When the 119Sn Mössbauer spectrum of BiSn2In (Pmmn) is calculated with r2SCAN+rVV10, the mean isomer shift against CaSnO3 or SnO2 is 2.56 mm/s. When USrP2S8 (P4_2/mbc) (evaluated at temperature T = 600 K) is calculated with r2SCAN+rVV10, the lattice thermal conductivity (a) is 0.74 W/(m K), the lattice thermal conductivity (b) is 0.74 W/(m K) and the lattice thermal conductivity (c) is 1.2 W/(m K). We ran Stillinger-Weber (force field) on zinc-blende GaN (biaxially strained by -2% in the (110) plane) and found that its volume is 11.2 Å³ per atom. Experiment gives unstrained GaN (P63mc) a volume of 11.52 Å³/atom (diffraction). We ran HSE06 on V2TiO6 (C2/m) and found that its sizes of the largest moments within atomic spheres (V) is 0.72 μB. We ran r2SCAN on La3NTe3 (C2/m) and found that its lattice constant a is 8.845 Å, its lattice constant b is 13.15 Å and its lattice constant c is 7.917 Å. When tetragonal BaS3 (001) deposited on monoclinic SrSiO3 (10-1) is calculated with r2SCAN+rVV10, the work of separation is 0.724 J/m², the shortest distance across is 2.78 Å and the interface dipole is 1.53 eV. We ran r2SCAN on Cu2Pd3Ti4 (C2/m) and found that its volume is 14.8 Å³ per atom. We ran r2SCAN on the In(331) surface (Fm-3m) and found that its surface energy is 0.38 J/m². In the lab, In (I4/mmm) shows a mean surface energy of 0.63 J/m² (generally measured just below melting point). We ran r2SCAN on Ag11In9 (P2/m) and found that its plasma frequency is 5.54 eV, its rms Fermi velocity is 9.45 ×10⁵ m/s, its resistivity times mean free path is 16.1 ×10⁻¹⁶ Ω m², its lowest plasma frequency is 4.72 eV, its highest plasma frequency is 6.41 eV and its resistivity times mean free path along best axis is 12.7 ×10⁻¹⁶ Ω m². When IrAg3Cl6F2 (C2/m) is calculated with r2SCAN, the field gradient Vzz (F) is -11.0 ×10²¹ V/m² and the field gradient's asymmetry (F) is 0.53. We ran PET-OMat-S (machine-learned potential) on Zn2CdMg2S5 (R3m) and found that its lowest optical phonon at the zone centre (negative if imaginary) is 33.16 cm⁻¹, its mean lattice thermal conductivity at 300 K is 7.670 W/(m K), its lattice thermal conductivity across the c axis at 300 K is 9.130 W/(m K) and its mean lattice thermal conductivity at 300 K with a single isotope of each element is 7.926 W/(m K). When VF5 (Pnma) is calculated with r2SCAN+rVV10 and r2SCAN, the strongest infrared line is 766 cm-1, the strongest infrared line's intensity is 470 km/mol, the total infrared intensity is 2420 km/mol and the highest polar longitudinal frequency is 851 cm-1. When BiNaSi2O6 (C2/c) is calculated with r2SCAN shifted to the HSE06 gap + SOC, the refractive index at long wavelengths is 1.82, the electronic permittivity is 3.30, the refractive index at 589 nm is 1.85, the birefringence at long wavelengths is 0.102, the birefringence at 589 nm is 0.113 and the Abbe number is 33. When GaZnMg2 (Amm2) is calculated with r2SCAN, the plasma frequency is 7.06 eV, the rms Fermi velocity is 11.4 ×10⁵ m/s, the resistivity times mean free path is 12.0 ×10⁻¹⁶ Ω m², the lowest plasma frequency is 4.93 eV, the highest plasma frequency is 8.85 eV and the resistivity times mean free path along best axis is 8.67 ×10⁻¹⁶ Ω m². We ran r2SCAN+U+rVV10 on Mn3Br7Cl (P3m1) and found that its magnetic moment is 1.18 μB per atom. We ran r2SCAN+rVV10 with HSE06 band edges on Ca_{Li} in YCaLiBr6 (P-31c) (growth conditions giving the lowest defect formation energy) (remark: further charges may be stable) and found that its formation energy with Fermi level at valence band top (charge +1) is -3.52 eV, its formation energy with Fermi level at valence band top (charge 0) is 0.65 eV and its formation energy with Fermi level at valence band top (charge -1) is 6.13 eV. When the (112) surface of NiIr3 (I4/mmm) is calculated with r2SCAN, the surface energy is 2.37 J/m². We ran r2SCAN on Bi2Mo3O16Te2 (C2/c) and found that its formation energy is -1.70 eV per atom. When the triclinic SmBO3(100) surface (terminated by 2 O over Sm, from the bulk band edges) is calculated with HSE06 (remark: 4f levels left out), the surface ionization energy is 6.74 eV. We ran r2SCAN+rVV10 on K2TeOF4 (C2/c) and found that its magnetic moment is 0.00 μB per atom. When InZn2Zr (P4/mmm) is calculated with r2SCAN, the permittivity at 633 nm (ε1) is 10 and the permittivity at 633 nm (ε2) is 14. When AlSrGeH (P3m1) (evaluated at temperature T = 300 K) is calculated with r2SCAN, the cubic forces at classical thermal displacements percent of harmonic is 19, the four phonon percent of heat carrying phonons scattering is 13 and the tunnelling percent of conductivity is 1. When BaLaCd2Sn2 (P-3m1) (on the lattice of BaLaAu2Sn2) is calculated with r2SCAN, the theoretical band gap is 0.00 eV. When 1T-NbS2 (P-3m1) is calculated with GFN1-xTB (tight binding) (remark: doubtful: it relaxed to a cell whose proportions differ from the given one's by over 8%), the volume is 15.3 Å³ per atom. We ran r2SCAN+rVV10 with HSE06 band edges on Eu on Cu's site in CuAlTe2 (I-42d) (in the growth that favours it most) (remark: further charges may be stable) and found that its formation energy with Fermi level in mid gap is 2.66 eV. We ran HSE12s on MnLaSi3 (I4mm) and found that its lowest optical phonon at the zone centre (negative if imaginary) is 121.4 cm⁻¹. When WBO4 (I4_1/amd) (temperature: 300, grain: 20) is calculated with r2SCAN+U (remark: without scattering by spins), the lattice thermal conductivity in its best direction at 300 K by the Boltzmann equation in r2SCAN+U is 57.91 W/(m K), the mean lattice thermal conductivity with one isotope of each element at 300 K by the Boltzmann equation in r2SCAN+U is 46.20 W/(m K), the lattice thermal conductivity along a at 300 K by the Boltzmann equation in r2SCAN+U is 39.32 W/(m K), the lattice thermal conductivity along b at 300 K by the Boltzmann equation in r2SCAN+U is 39.32 W/(m K) and the lattice thermal conductivity along c at 300 K by the Boltzmann equation in r2SCAN+U is 57.91 W/(m K). When the 99Ru Mössbauer spectrum of RhRuMn6 (P4/mmm) is calculated with r2SCAN, the isomer shift against Ru metal (Ru) is -0.17 mm/s, the quadrupole coupling (Ru) is 0.28 mm/s, the field gradient Vzz (Ru) is 3.62 ×10²¹ V/m² and the field gradient's asymmetry (Ru) is 0.00. When In3AgSc4 (P4/mmm) is calculated with r2SCAN, the shear modulus is 35.9 GPa, the Young's modulus is 92.9 GPa, the Poisson ratio is 0.29, the density is 6.03 g/cm³, the hydrostatic bulk modulus is 74.8 GPa and the universal anisotropy index is 1.9. We ran r2SCAN with HSE06 band edges on P_{Si} in K-phase YSiO2N (C2/c) (crystallographic site 8f, atomic coordinates (0.08, 0.17, 0.63)) (remark: further charges may be stable; By its imaginary polar vibration the perfect crystal would distort at 0 K, and these numbers are for the undistorted form) and found that its transition level above valence band (+1/-1) is 4.40 eV and its transition level below conduction band (+1/-1) is 1.37 eV. When CaAg2Al (Pnma) is calculated with r2SCAN, the shear modulus is 26 GPa and the Young's modulus is 69 GPa. We ran HSE06 + SOC on the Cd0.1875Zn0.8125Te/CdS0.625Se0.125Te0.25 heterojunction grown on ZnTe(110) and found that its electron barrier from the first layer into the second is -1.13 eV, its hole barrier from the first layer into the second is 0.681 eV, its theoretical first layer's gap is 1.80 eV and its theoretical second layer's gap is 1.36 eV.